DFT results

Crystal; Space group; Case; Method; Remark; Result; observed
tetragonal CoPt6Zn; P4/mmm; -; DFT (r2SCAN); -; Co local moment 2.32 Bohr magnetons; -
hexagonal BaCu2Sn; P63/mmc; -; DFT (r2SCAN); -; "interband imaginary permittivity ε″ at 3 eV 6.6; interband imaginary permittivity ε″ at 5 eV 4.2"; -
Zr2Sb; I4/mmm; -; DFT (r2SCAN); -; N(EF) including spin-orbit coupling 0.63 per eV per atom; -
hexagonal BaCdOSe; P63mc; -; DFT (r2SCAN); -; heat of formation -1.9 eV/atom; -
CdSc2Se4; Fd-3m; Zr on Sc's site, in the growth that favours it most; r²SCAN+rVV10 with HSE06 band edges; -; midgap formation energy -0.44 eV; -
monoclinic NaTlTiO3; C2/c; -; DFT (r2SCAN); -; heat of formation -2.4 eV/atom; -
rhombohedral tellurium trioxide; R-3c; at 8 GPa; DFT (r2SCAN); -; "min. optical phonon freq. at Γ (imag. as negative) 233.1 1/cm; Tr(κL)/3 at 300 K 75.08 W/mK; 300 K lattice thermal conductivity (LTC) transverse to the c axis 63.58 W/mK; κL,c(300 K) 98.10 W/mK; direction-averaged lattice contribution to the thermal conductivity at 300 K with every element isotopically pure 78.42 W/mK"; -
Ti4C2SbTe; P-6m2; -; DFT (r2SCAN); -; "color coordinate L* 73; redness (a*) 5; CIE b* 6; chroma C* 8"; -
hexagonal YPdP; P63/mmc; -; DFT (r2SCAN); -; "unscreened intraband plasma energy 2.86 eV; smallest eigenvalue of the unscreened plasma frequency tensor 2.05 eV; lowest plasmon energy 16.86 eV; αs (opaque sample) 55 %; visible transmittance T_vis at a film thickness of 10 nm 27 %; width of the hyperbolic region 0.17 eV"; -
tetragonal Li2CdSnS4; I-42m; -; PBEsol+D3(BJ); -; V/N 21 Å3/atom; Li2CdSnS4 (Pmn21): volume = 22.48 Å³/atom (296 K, diffraction)
rhombohedral HgGa4P4Se; R3m; holes; r²SCAN with spin–orbit coupling; The undoped crystal's own electrons and holes change the coefficient by 10 μV/K or more up to 10¹⁸ per cm³ at 900 K, and the second set's often at heavier doping and lower temperature too. Those values hang on the gap, and on giving electrons and holes the same relaxation time. r2SCAN usually makes a gap too narrow. HSE06 gives these bands a gap of 1.53 eV; "Seebeck coefficient α for a doping density of 1e+18/cm³ at 300 K 441 μV K⁻¹; Seebeck coefficient α for a doping density of 1e+19/cm³ at 300 K 246 μV K⁻¹; Seebeck coefficient α for a doping density of 1e+20/cm³ at 300 K 85 μV K⁻¹; Seebeck coefficient α for a doping density of 1e+21/cm³ at 300 K 34 μV K⁻¹"; -
F-43m CdS(110) on F-43m GaAs(110); -; -; r²SCAN+rVV10 with HSE06 band edges; -; "valence band offset ΔEv (positive if lower in GaAs) -1.43 eV; conduction band offset ΔEc (positive if lower in GaAs) -0.623 eV"; -
LiAgBi2S4; P2/m; -; DFT (r2SCAN); -; "distance between the nearest lithium and sulfur atoms 2.76 angstrom; distance between the nearest silver and sulfur atoms 2.77 angstrom; distance between the nearest bismuth and sulfur atoms 2.82 angstrom"; -
Ba3SrSi2O8; P-3m1; -; r²SCAN shifted to the HSE06 gap; -; "ordinary index no at 589 nm (E ⊥ c) 1.78; c-axis refractive index at 589 nm 1.82"; -
orthorhombic Na3NpO4(OH)2; Fdd2; holes; r²SCAN with spin–orbit coupling; "The undoped crystal's own electrons and holes change the coefficient by 10 μV/K or more up to 10¹⁸ per cm³ at 900 K, and the second set's often at heavier doping and lower temperature too. Those values hang on the gap, and on giving electrons and holes the same relaxation time. r2SCAN usually makes a gap too narrow. HSE06 gives these bands a gap of 3.14 eV; The holes are so heavy that they may hop rather than move in bands, which the calculation assumes"; "Seebeck coefficient α for a doping density of 1e+18/cm³ at 900 K 748 μV K⁻¹; Seebeck coefficient α for a doping density of 1e+19/cm³ at 900 K 590 μV K⁻¹; Seebeck coefficient α for a doping density of 1e+20/cm³ at 900 K 393 μV K⁻¹; Seebeck coefficient α for a doping density of 1e+21/cm³ at 900 K 193 μV K⁻¹"; -
rhombohedral Na4Sm3TmS8; R-3m; -; r²SCAN shifted to the HSE06 gap; -; "refractive index n (λ → ∞) 2.23; electronic dielectric constant 4.98; n at 589 nm 2.34; birefringence in the long-wavelength limit 0.122; Δn(589 nm) 0.151; constringence 14"; -
tetragonal GaAl3P2Sb2; P-4m2; -; r²SCAN+D4+SOC; -; heat of formation -0.4 eV/atom; -
LiAl5Te8; P-42m; -; the study of doping limits (r²SCAN, against HSE06's band edges); -; "lowest Fermi level attainable by p-type doping, referenced to the VBM 0.36 eV; n-type doping limit (E_CBM − EF) 0.49 eV; lower of the n-type and p-type doping limits 0.36 eV"; -
SrGa2O4; Pnma; (100) surface; DFT (r2SCAN); -; surface energy σ 1.0 J m-2; -
BP1−xAsx (x = 0.246); F-43m; statistically disordered mixed crystal; DFT (r2SCAN); -; heat of formation -0.4 eV/atom; -
In8As7P; F-43m; -; HSE06+D3; -; heat of formation -0.3 eV/atom; -
orthorhombic Cs2RbPuO5; Immm; -; r²SCAN+U; -; net magnetic moment μ 0.0 Bohr magnetons per atom; -
PdSeS; P3m1; -; r²SCAN+rVV10; -; "color coordinate L* 85; redness (a*) -3; CIE b* -1; chroma C* 3"; -
rhombohedral Sc4RhPt2Zn; R-3m; -; DFT (r2SCAN); -; "interband imaginary permittivity ε″ at 3 eV 6.2; interband imaginary permittivity ε″ at 5 eV 12"; -